Simulation summary

* Cu2HgGeTe2Se2 in C2: r2SCAN + spin-orbit coupling (remark: The undoped crystal's own electrons and holes change the coefficient by 10 μV/K or more up to 10¹⁹ per cm³ at 300 K, up to 10²⁰ at 600 K and up to 10²⁰ at 900 K, and the second set's often at heavier doping and lower temperature too. Those values, of which some even have their sign reversed, hang on the overlap, and on giving electrons and holes the same relaxation time. r2SCAN can close a real gap. HSE06 gives these bands a gap of 0.34 eV) σ3/τ (undoped, 300 K) 1.4 ×10¹⁸ per Ω m s, σ3/τ (undoped, 600 K) 3.5 ×10¹⁸ per Ω m s, σ3/τ (undoped, 900 K) 6.5 ×10¹⁸ per Ω m s
* strontium zinc nitride (Sr2ZnN2) in I4/mmm, N_i defect: r2SCAN with HSE06 band edges PL FWHM (300 K, electron capture, initial charge +1) 0.44 eV
* PdCuAuIn in F-43m: r2SCAN bandgap calculated with spin–orbit coupling (SOC) 0.00 eV
* lanthanum magnesium manganese oxide (La2MgMnO6) in R-3, gap: HSE06, wavelength: 193, thickness: 500: r2SCAN+U with independent particles and HSE06's gap, where absorption reaches 1 per μm (remark: by direct transitions alone, 0.26 eV above the indirect gap) photon energy at which the absorption coefficient reaches 1 μm⁻¹ 4.29 eV
* chalcopyrite cadmium tin arsenide in I-42d, for T = 300 K: r2SCAN+rVV10 frequency at 50% cumulative lattice thermal conductivity 29 cm^-1, frequency at 90% cumulative lattice thermal conductivity 76 cm^-1
* zirconium gallium germanide (Zr4Ga3Ge) in Pmm2: r2SCAN mean atoms-in-molecules (AIM) basin volume for Zr 16.3 Å3, mean atoms-in-molecules (AIM) basin volume for Ga 21.5 Å3, mean atoms-in-molecules (AIM) basin volume for Ge 23.2 Å3
* beta-iron(II) molybdate in C2/m, (110) slab: r2SCAN+U energy of adsorption Ead of H bound to an anion 0.00 eV
* Na22Sb7S31 in P1: r2SCAN formation energy from the elements -0.9 eV per atom
* C4H8Br4STe in P-1: HSE06 computed bandgap energy 2.7 eV
* chalcopyrite copper aluminum disulfide, Sb_S defect, substituted fraction x = 1/16: r2SCAN total spin magnetic moment of the cell 0.998 Bohr magnetons, largest single-site spin moment (m_max) 0.210 Bohr magnetons
* Sc4O in Cmce, (110) surface: PBEsol surface energy 1.3 J/m^2
* lithium silver thorium selenide (LiAgThSe3) in Cmcm: r2SCAN+rVV10 shifted to the HSE06 gap computed optical absorption onset relative to Eg 0.38 eV, absorption threshold for vertical transitions at α = 10 μm⁻¹ 3.22 eV, absorption coefficient at 589 nm from direct transitions 0.00 per μm, ideal PCE at 0.5 μm absorber thickness (direct transitions only) 6.4 %
* chalcopyrite BeCN2 in I-42d, carriers: holes: full matrix elements in PBEsol, on HSE06's bands μh from full matrix elements 980 cm2/V·s
* AgHg2InS4 in Cm: r2SCAN + spin-orbit coupling (remark: The undoped crystal's own electrons and holes change the coefficient by 10 μV/K or more up to 10¹⁹ per cm³ at 300 K, up to 10²⁰ at 600 K and up to 10²⁰ at 900 K, and the second set's often at heavier doping and lower temperature too. Those values, of which some even have their sign reversed, hang on the gap, and on giving electrons and holes the same relaxation time. r2SCAN usually makes a gap too narrow. HSE06 gives these bands a gap of 0.68 eV) undoped Seebeck coefficient at 300 K -97 uV/K, undoped Seebeck coefficient at 600 K -79 uV/K, undoped Seebeck coefficient at 900 K -75 uV/K
* cobalt scandium bromide (CoSc7Br12) in R-3: r2SCAN formation energy from the elements -1.7 eV per atom
* Cs2Ag2HfSe3S in P1: LDA (remark: doubtful: it includes the strain energy of another functional's geometry) alloy formation enthalpy from the C222 parent compounds Cs2Ag2HfSe4 and Cs2Ag2HfS4 1.098 meV per atom
* BaY2O4 (barium yttrium oxide) in Pnma: r2SCAN rms atomic displacement of barium per Cartesian direction at 298 K 0.079 Å, rms atomic displacement of yttrium per Cartesian direction at 298 K 0.066 Å, rms atomic displacement of oxygen per Cartesian direction at 298 K 0.082 Å
* magnesium rhenium hydride (Mg3ReH7) in P63/mmc, (11-20) slab, top layer a half-occupied layer of H, then Mg3ReH3, from the bulk band edges: r2SCAN surface IP 5.1 eV
* Sr2Cu(HSeO3)2(SeO3)2 in P-1: r2SCAN+U occupation n_2p per O atom 5.0, mean energy of the filled oxygen 2p states measured from the valence band edge -2.61 eV
* LaRuGa in Pnma: r2SCAN ε1 at 633 nm 3.9, ε″(633 nm) 20
* Ni3VO4(AsO4) in C2/m: r2SCAN+U E above hull 0.0 meV per atom, ρ_calc 5.18 g/cc
* Ca5Sn2As6 in Pbam, interstitial Sn: r2SCAN+rVV10 with HSE06 band edges E(2+/0) - E_VBM 0.26 eV, E_CBM - E(2+/0) 0.54 eV, E(0/−) - E_VBM 0.29 eV, E_CBM - E(0/−) 0.51 eV, E(−/2−) - E_VBM 0.61 eV, E_CBM - E(−/2−) 0.19 eV
* calcium lead telluride (CaPb2Te3) in Immm: PET-OMat-S (machine-learned potential) Voigt–Reuss–Hill shear modulus 20.59 GPa, modulus of elasticity (Hill average) 52.37 GPa, Poisson's ratio (Voigt–Reuss–Hill average) 0.272, longitudinal sound speed in the polycrystalline material 3.136 km/s, transverse sound velocity vt of the polycrystalline aggregate 1.756 km/s, Debye temperature derived from elastic moduli 178.4 K
* bixbyite yttrium oxide, C_i defect, in the growth limit that most favours this defect: r2SCAN with HSE06 band edges E_form at the VBM (q = +4) -5.73 eV, E_form at the VBM (q = +2) -1.20 eV, E_form at the VBM (q = +1) 1.81 eV, E_form at the VBM (q = 0) 5.36 eV, E_form at the VBM (q = -2) 13.65 eV
* C2H5CdN3O5S in P-1: r2SCAN+rVV10 linear pressure coefficient of Eg -30.3 meV/GPa, computed dE_g/d ln V 0.65 eV, inverse volume compressibility 21.5 GPa
* 1L-Bi2Te2S/1L-ZrS3: r2SCAN+rVV10 adhesion energy 15.13 meV Å⁻², interlayer distance 3.533 Å
* C10H18CdN4O8 in C2/m: r2SCAN+rVV10 shear modulus μ 8.6 GPa, E 23.1 GPa, Poisson's ratio ν 0.34, ρ_calc 2.00 g/cc, inverse volume compressibility 19.9 GPa, universal elastic anisotropy (AU) 18
* Hf-Pt-Bi compound Hf6PtBi in Pm-3: r2SCAN ε1 at 633 nm -13, ε″(633 nm) 30
* amorphous Ba15.4Hf11.5Zr11.5O61.5: r2SCAN+rVV10 (remark: a learned potential made the glass; this method failed its lab check; its conductivities tend to be low) harmonic (Allen-Feldman) thermal conductivity at 100 K 0.327 W/m·K, harmonic (Allen-Feldman) thermal conductivity at 150 K 0.428 W/m·K, harmonic (Allen-Feldman) thermal conductivity at 200 K 0.501 W/m·K, harmonic (Allen-Feldman) thermal conductivity at 250 K 0.552 W/m·K, harmonic (Allen-Feldman) thermal conductivity at 400 K 0.630 W/m·K, harmonic (Allen-Feldman) thermal conductivity at 500 K 0.653 W/m·K
* Li4GeV2SiO10 in P-4m2: r2SCAN+U dNN(Si–O) 1.63 Å, dNN(V–O) 1.64 Å, dNN(Ge–O) 1.75 Å, dNN(Li–O) 2.04 Å
* cesium copper oxide (CsCu3O2) in P-3m1: r2SCAN volume per atom 21 Å3/atom [lab value: volume = 21.65 Å³/atom (diffraction)]
* La3Ga5SnO14 in P321, -3% biaxial strain in the (0001) plane: PET-OMAD-S (machine-learned potential) volume per atom 13 Å3/atom [lab value: unstrained La3Ga5SnO14 (P321): volume = 13.19 Å³/atom (diffraction)]